compound, space group, case, method, remark, result, observed
hexagonal BaSi2, P6/mmm, -, r2SCAN+rVV10, -, mass density 4.31 g/cm³; E_coh per atom 4.38 eV atom⁻¹; total density of states (TDOS) at EF 0.603 per eV per atom, "BaSi2 (orthorhombic BaSi2 type, Pnma): density 3.54 g/cm³"
rhombohedral RbYS2, R-3m, -, PBEsol, -, B0 47 GPa, -
K2Sb, R-3m, -, r2SCAN+rVV10, -, volume 39.6 Å³ per atom, -
zinc-blende GaSb, -, at 8 GPa, PBEsol, -, a 5.876 Å; mass density 6.270 g/cm³; average nearest-neighbor distance 2.544 Å; shortest Ga–X distance (X in the first shell) 2.544 Å; distance from Ga to its farthest first-shell neighbor 2.544 Å; relative volume change -10.96 %, "GaSb (F-43m) at ambient pressure: density 5.62 g/cm³ (298 K); GaSb (cubic, F-43m) at ambient pressure: a = 6.1 Å"
hexagonal YNbSe2Te2, P-6m2, -, rev-vdW-DF2, -, enthalpy of formation -0.80 eV atom⁻¹, -
H3B7O9, R3, -, PBE, -, mass density 0.72 g/cm³; energy relative to competing phases 30 meV per atom; E_coh per atom 6.00 eV atom⁻¹, -
orthorhombic LaTe2O5Cl, Amm2, -, "r2SCAN, of the electrons alone, at long wavelengths", -, birefringence 0.080; refractive index 2.132, -
monoclinic NaEuBO3, C2/m, -, HSE06, -, HSE06 band gap 2.30 eV, -
trigonal GaB5P6, P31m, -, PBE, doubtful, total (electronic + ionic) dielectric constant 10.1, -
monoclinic Rb4HfBi2S, Pm, -, r2SCAN+rVV10, -, mass density 4.88 g/cm³; energy relative to competing phases 135 meV per atom; E_coh per atom 2.93 eV atom⁻¹, -
tetragonal ScHf2O6, P42/mnm, -, PBE, -, magnetization M 0.08 μ_B/atom, -
rhombohedral NaSbN2, R-3m, -, PW91+SOC, -, hole effective mass (harmonic mean over directions) 1.782 m0, -
cubic perovskite CsCdBr3, -, -, SCAN, -, volume 33.8 Å³ per atom, volume 30.28 Å³/atom (diffraction)
Hf3ZrNb2N6, P3m1, "O substituting for N (site 2 of 6), 1 in 18", PBE, -, a 3.196 Å; length of lattice vector c 15.57 Å; avg. dopant–NN distance (6 neighbors) 2.350 Å; change in average atomic volume 0.296 %, -
cubic CeRh3, Pm-3m, -, r2SCAN, -, magnetization M 0.00 μ_B/atom, -
rhombohedral BiIO6, R3, -, r2SCAN+rVV10, -, mass density 6.14 g/cm³; energy relative to competing phases 277 meV per atom; E_coh per atom 3.02 eV atom⁻¹, -
Cs2NaBiCl6, P-3m1, -, r2SCAN+rVV10, -, total (electronic + ionic) dielectric constant 9.4, -
monoclinic SnPtS4, P2/m, "free-standing 2D crystal, 1 layer", LDA, -, energy of cleavage 0.23 J/m^2, -
orthorhombic TcIrB4, Pmm2, -, PBEsol with the coupling to phonons, -, linear specific heat coefficient 7.42 mJ/(mol K²), -
orthorhombic KAgF3, Pnma, -, PBE, -, enthalpy of formation -1.85 eV atom⁻¹, -
Y2CI2, P-3m1, -, r2SCAN+D4, -, volume 27.3 Å³ per atom, -
tetragonal Ga2AlN3, I-4m2, -, PBEsol, without LO-TO splitting, highest-frequency Γ mode without LO–TO splitting 733 1/cm, -
rock-salt SrS, Fm-3m, at 8 GPa, HSE06@PBE, -, calculated band-gap energy 3.18 eV, SrS (Fm-3m) at ambient pressure: band gap 4.1 eV
EuTa2O6, P-31m, -, PBE, -, calculated minimum direct band gap 0.27 eV, -